formula & symmetry & system & method & remark & result & experiment \\
\hline
orthorhombic NiHfB (210) & Pnma & non-spin-polarized & DFT (r2SCAN) & - & surface energy 2.4 J/m² & - \\
Sc4AuAlC2 & P-6m2 & - & DFT (r2SCAN) & - & resistivity–mean free path product along the worst axis 113 ×10⁻¹⁶ Ω m²; spin polarisation of the current -12 % & - \\
orthorhombic Ca2Si & Pnma & - & QSGW with the vertex & - & quasiparticle band gap from QSGW including vertex corrections 0.80 eV; smallest direct gap in vertex-corrected quasiparticle self-consistent GW 0.80 eV & band gap = 0.9 eV (298 K) \\
amorphous Sn0.41Zn0.4In0.19O1.505 & - & - & DFT (r2SCAN) & a learned potential made the glass & static dielectric constant ε0 14.890 & - \\
triclinic Co3Ca5Si4O16 & P-1 & - & r2SCAN+U shifted to the HSE06 gap & - & n(589 nm) at 3° from c 1.71; index of refraction at 16° to the b-axis for a wavelength of 589 nm 1.73; refractive index at 589 nm for light polarized at 17° to a 1.74 & - \\
triclinic Ca2Se3O8 & P-1 & - & DFT (r2SCAN) & - & selenium 4p occupation number per atom 2.1; mean energy of the filled selenium 4p states measured from the valence band edge -4.70 eV; oxygen 2p occupation number per atom 5.0; mean energy of the filled oxygen 2p states measured from the valence band edge -2.53 eV & - \\
triclinic TiIn2FeO6 & P1 & - & r2SCAN+U & - & effective mass of electrons 0.42 mₑ & - \\
cubic AgPdY4 & F-43m & - & DFT (r2SCAN) & - & Re εr at 633 nm wavelength -0.40; imaginary part of the dielectric constant at a wavelength of 633 nm 21 & - \\
monoclinic Sn3Rb2Br8 & C2/m & - & r2SCAN+rVV10 & - & E above hull 69 meV/atom; E_coh per atom 3.00 eV atom⁻¹; volumetric mass density 3.89 g/cc; formation energy E_f calculated with spin–orbit coupling (SOC) -1.150 eV atom⁻¹ & - \\
orthorhombic SnAg2Te2Se & Cmc2_1 & - & r2SCAN+rVV10 & without LO-TO splitting & highest phonon wavenumber at q = 0 (without LO–TO splitting) 200 cm^-1 & - \\
tetragonal RuNi3La4Si4 & P-4m2 & - & DFT (r2SCAN) & - & Bader partial charge averaged over La sites 1.24 e; Bader partial charge averaged over Ni sites -0.52 e; Bader partial charge averaged over Ru sites -1.10 e; Bader partial charge averaged over Si sites -0.57 e & - \\
GaVO4 & I-4 & - & DFT (r2SCAN) & - & net magnetic moment μ 0.0 Bohr magnetons per atom & - \\
GaInO3 II & - & - & DFT (r2SCAN) & - & band gap pressure coefficient 40.3 meV/GPa; computed band-gap deformation potential dE_g/d ln V -7.97 eV; computed hydrostatic deformation potential of the lowest direct gap (dE/d ln V) -8.63 eV; inverse volume compressibility 198 GPa & - \\
rhombohedral BiSbAs2 & R3m & -1% [1-100] uniaxial strain & optPBE-vdW & - & density of states within about 0.2 eV of the Fermi energy 0.166 states/eV per atom; total energy per atom referenced to zero strain 0.534 meV/atom; uniaxial stress (tension positive) -0.578 GPa & - \\
monoclinic ordered Zr0.5Ti0.5Se2 & P2/m & -2% [010] uniaxial strain & r2SCAN+D3(BJ) & - & density of states within about 0.2 eV of the Fermi energy 0.106 states/eV per atom; total energy per atom referenced to zero strain 3.406 meV/atom; uniaxial stress (tension positive) -2.263 GPa & - \\
tetragonal AlPdCu2Se4 & I-42m & - & DFT (r2SCAN) & - & daylight transmittance of a 10 nm film 87 %; energy width ΔE of the hyperbolic window 0.00 eV; mean interband ε″ (800–2500 nm) 19 & - \\
rhombohedral Ga2ScAcO6 & R-3 & - & DFT (r2SCAN) & - & EFG Vzz (Sc) 2.69 ×10²¹ V/m²; EFG asymmetry parameter η at the Sc site 0.00; abs(CQ) for Sc 14.3 MHz; max. NQR freq. (Sc) 3.07 MHz; EFG Vzz (Ga) 4.81 ×10²¹ V/m²; EFG asymmetry parameter η at the Ga site 0.00 & - \\
EuRhIn2 & Cmcm & - & DFT (r2SCAN) & - & C11 102 GPa; C12 50.0 GPa; C13 84.3 GPa; C22 89.2 GPa; C23 45.4 GPa; C33 99.0 GPa & - \\
orthorhombic RbSb3Se5 & Pnma & - & r2SCAN+rVV10 shifted to the HSE06 gap & - & refractive index for 589 nm light polarised parallel to the a-axis 4.42; refractive index nb at 589 nm 5.35; index of refraction along c at a wavelength of 589 nm 4.30 & - \\
monoclinic Zn3PtNi & C2/c & - & DFT (r2SCAN) & - & total DOS at the Fermi energy calculated with SOC 0.28 per eV per atom; cohesive energy with SOC 3.19 eV atom⁻¹ & - \\
Zr3Zn & Pmma & - & DFT (r2SCAN) & - & Im ε_inter at ħω = 0.5 eV 90; Im ε_inter at ħω = 0.75 eV 61; Im ε_inter at ħω = 1 eV 48; Im ε_inter at ħω = 1.25 eV 35; Im ε_inter at ħω = 1.5 eV 29; Im ε_inter at ħω = 2 eV 21 & - \\
rocksalt SnTe & - & +1% [110] uniaxial strain & DFT (r2SCAN) & - & mean atomic volume 32 Å3/atom & unstrained SnTe (Fm-3m): volume = 31.55 Å³/atom (diffraction) \\
monoclinic HfSi2O6 (110) & C2/c & terminated by O over HfO & DFT (r2SCAN) & - & vertical relaxation of surface oxygen (negative towards the centre of the slab) 0.15 Å & - \\
orthorhombic GeH3Cl & Cmc2_1 & at 1.5 GPa & r2SCAN+D3(BJ) & without LO-TO splitting & highest phonon wavenumber at q = 0 (without LO–TO splitting) 2258 cm^-1 & - \\
triclinic C8H14NO7V & P-1 & - & r2SCAN+rVV10 & - & E above hull 175 meV/atom; E_coh per atom 4.67 eV atom⁻¹; volumetric mass density 1.72 g/cc & - \\
tetragonal IrZrSr2O6 & I4/m & - & DFT (r2SCAN) & - & unscreened Drude plasma energy 1.97 eV; lowest bare plasma energy over all polarisations 1.90 eV; energy of the lowest-lying plasmon 0.95 eV; width Δ(ħω) of the transparency band above the plasmon 1.94 eV; solar absorptance at zero transmittance 81 %; daylight transmittance of a 10 nm film 94 % & - \\
tetragonal ordered Cd0.5Hg0.5Se & P4/mmm & - & BEEF-vdW & - & lowest Γ-point phonon frequency excluding acoustic modes (imaginary reported as negative) 37.06 cm^-1 & - \\
monoclinic UNd2Sr3As6 & C2/m & - & r2SCAN+rVV10 & 4f levels left out & E above hull 36 meV/atom; volumetric mass density 6.09 g/cc; formation energy E_f calculated with spin–orbit coupling (SOC) -1.435 eV atom⁻¹ & - \\
Ag2CdGeS4 & Pmn21 & S vacancy, site 4b at 0.23 0.83 0.88 & hybrid DFT (HSE06) & further charges may be stable & transition level ε(2+/0) measured from the VBM 0.60 eV; transition level ε(2+/0) measured down from the CBM 1.16 eV & - \\
defect chalcopyrite Ga2MnSe4 & - & - & DFT (r2SCAN) & - & Bader volume averaged over Mn sites 15.5 Å3; Bader volume averaged over Ga sites 14.6 Å3; Bader volume averaged over Se sites 32.9 Å3 & - \\
AlB2-type TiU2 & - & - & DFT (r2SCAN) & - & bulk modulus 138 GPa & - \\
amorphous B27Co15Fe45Ta13 & - & - & DFT (r2SCAN) & a learned potential made the glass; this method failed its lab check & lattice thermal conductivity at 300 K 0.66 W/mK & - \\